Ag2NiCr2Se6 (C2/m) / r²SCAN / convex hull distance ΔE_hull: 47 meV atom⁻¹ / atomisation energy per atom: 3.42 eV atom⁻¹ / DOS at EF: 0.14 per eV per atom / Sommerfeld constant without mass enhancement: 3.5 mJ/(mol K²) / mass per unit volume: 6.27 g cm⁻³
ZnPd2Co (P4mm) / PBEsol+DMFT / electronic specific heat coefficient: 76.36 mJ/(mol K²)
Hf4CN3 (R-3m) / r²SCAN / CV at 50 K: 32.8 J/(mol K) / CV at 100 K: 76.0 J/(mol K) / CV at 200 K: 127.2 J/(mol K) / CV at 298 K: 156.8 J/(mol K) / CV at 600 K: 186.4 J/(mol K) / CV at 1000 K: 194.4 J/(mol K)
MnCuO3F (Imma) / r2SCAN+U / convex hull distance ΔE_hull: 93 meV atom⁻¹ / DOS at EF: 0.04 per eV per atom / Sommerfeld constant without mass enhancement: 0.60 mJ/(mol K²) / mass per unit volume: 5.38 g cm⁻³
Al2Mo3W3 (R32) / r²SCAN / convex hull distance ΔE_hull: 14 meV atom⁻¹ / atomisation energy per atom: 6.17 eV atom⁻¹ / DOS at EF: 0.44 per eV per atom / Sommerfeld constant without mass enhancement: 8.40 mJ/(mol K²) / mass per unit volume: 12.16 g cm⁻³ / formation energy E_f calculated with spin–orbit coupling (SOC): -0.157 eV atom⁻¹
AlNbTiC (P-3m1) / r²SCAN / convex hull distance ΔE_hull: 21 meV atom⁻¹ / atomisation energy per atom: 6.28 eV atom⁻¹ / DOS at EF: 0.26 per eV per atom / Sommerfeld constant without mass enhancement: 2.48 mJ/(mol K²) / mass per unit volume: 5.25 g cm⁻³
InSe (C2/m) / r2SCAN+rVV10 / CV at 50 K: 22.0 J/(mol K) / CV at 100 K: 37.2 J/(mol K) / CV at 200 K: 46.0 J/(mol K) / CV at 298 K: 48.0 J/(mol K) / CV at 600 K: 49.4 J/(mol K) / CV at 1000 K: 49.8 J/(mol K) [experiment: InSe (phase not stated): heat capacity 49.75 J/(mol K) (298.15 K)]
Ga2MoTi5 (P-4m2) / r²SCAN / convex hull distance ΔE_hull: 58 meV atom⁻¹ / atomisation energy per atom: 4.67 eV atom⁻¹ / DOS at EF: 0.93 per eV per atom / Sommerfeld constant without mass enhancement: 17.60 mJ/(mol K²) / mass per unit volume: 6.19 g cm⁻³
CrTiHf2N4 (P2/m) / PBEsol+DMFT / electronic specific heat coefficient: 21.712 mJ/(mol K²)
PdCrTeO6 (P42nm) / r²SCAN / convex hull distance ΔE_hull: 41 meV atom⁻¹ / atomisation energy per atom: 4.24 eV atom⁻¹ / DOS at EF: 0.15 per eV per atom / Sommerfeld constant without mass enhancement: 3.15 mJ/(mol K²) / mass per unit volume: 6.45 g cm⁻³ / formation energy E_f calculated with spin–orbit coupling (SOC): -1.244 eV atom⁻¹
amorphous Si79K21 oxide / r2SCAN+rVV10 (remark: a learned potential made the glass) / lattice vibrational entropy at 300 K: 2.01 k_B per atom / zero-point energy: 96.4 meV atom⁻¹
Nb2Ba2Se2OF2 (I4/mmm) / PBEsol+DMFT / electronic specific heat coefficient: 19.881 mJ/(mol K²)
Cd2MgSe3 (Imm2) / r2SCAN+rVV10 / CV at 50 K: 58.2 J/(mol K) / CV at 100 K: 102.6 J/(mol K) / CV at 200 K: 133.8 J/(mol K) / CV at 298 K: 141.6 J/(mol K) / CV at 600 K: 147.6 J/(mol K) / CV at 1000 K: 148.8 J/(mol K)
PuPaK2Se4 (P2/m) / r2SCAN+rVV10 / convex hull distance ΔE_hull: 16 meV atom⁻¹ / atomisation energy per atom: 4.61 eV atom⁻¹ / DOS at EF: 0.61 per eV per atom / Sommerfeld constant without mass enhancement: 11.44 mJ/(mol K²) / mass per unit volume: 6.05 g cm⁻³ / formation energy E_f calculated with spin–orbit coupling (SOC): -1.692 eV atom⁻¹
3R-NbS2 (R3m) / PBEsol+DMFT / electronic specific heat coefficient: 7.404 mJ/(mol K²) [experiment: NbS2 (P63/mmc): Sommerfeld coefficient 18.39 mJ/(mol K²) (below 10 K, from the heat capacity, on a polycrystal)]
NiAs-type TiTe (P63/mmc) / PBEsol+DMFT / electronic specific heat coefficient: 6.288 mJ/(mol K²)
TaNb2VN4 (P3m1), (11-20) surface, 4.3 Å film / PBEsol+DMFT / electronic specific heat coefficient: 12.272 mJ/(mol K²)
Mg6Ni16Ge7 (Fm-3m) / r²SCAN / convex hull distance ΔE_hull: 0.0 meV atom⁻¹ / atomisation energy per atom: 4.21 eV atom⁻¹ / DOS at EF: 0.65 per eV per atom / Sommerfeld constant without mass enhancement: 44.4 mJ/(mol K²) / mass per unit volume: 7.08 g cm⁻³
MnY2S4 (Fd-3m) / r²SCAN / CV at 50 K: 38.5 J/(mol K) / CV at 100 K: 95.9 J/(mol K) / CV at 200 K: 146.3 J/(mol K) / CV at 298 K: 161.0 J/(mol K) / CV at 600 K: 170.8 J/(mol K) / CV at 1000 K: 173.6 J/(mol K)
Ta4CoNi (P4/mcc) / r²SCAN / convex hull distance ΔE_hull: 0.0 meV atom⁻¹ / atomisation energy per atom: 7.08 eV atom⁻¹ / DOS at EF: 0.98 per eV per atom / Sommerfeld constant without mass enhancement: 13.80 mJ/(mol K²) / mass per unit volume: 15.14 g cm⁻³ / formation energy E_f calculated with spin–orbit coupling (SOC): -0.229 eV atom⁻¹
Cu2GdO4 (C2/c) / r²SCAN / CV at 50 K: 19.6 J/(mol K) / CV at 100 K: 55.3 J/(mol K) / CV at 200 K: 108.5 J/(mol K) / CV at 298 K: 136.5 J/(mol K) / CV at 600 K: 163.1 J/(mol K) / CV at 1000 K: 170.1 J/(mol K)
GaInZn3O6 (R3m) / r²SCAN / vibrational contribution to the entropy at 50 K: 14 J/(mol K) / vibrational contribution to the entropy at 100 K: 56 J/(mol K) / vibrational contribution to the entropy at 200 K: 146 J/(mol K) / vibrational contribution to the entropy at 298 K: 223 J/(mol K) / vibrational contribution to the entropy at 600 K: 392 J/(mol K) / vibrational contribution to the entropy at 1000 K: 526 J/(mol K)
AlRuNiZr (F-43m) / r²SCAN / convex hull distance ΔE_hull: 71 meV atom⁻¹ / atomisation energy per atom: 5.70 eV atom⁻¹ / DOS at EF: 0.56 per eV per atom / Sommerfeld constant without mass enhancement: 5.24 mJ/(mol K²) / mass per unit volume: 7.77 g cm⁻³
CrSeO3F (P-1) / r2SCAN+U / CV at 50 K: 15.6 J/(mol K) / CV at 100 K: 46.2 J/(mol K) / CV at 200 K: 89.4 J/(mol K) / CV at 298 K: 112.2 J/(mol K) / CV at 600 K: 137.4 J/(mol K) / CV at 1000 K: 145.2 J/(mol K)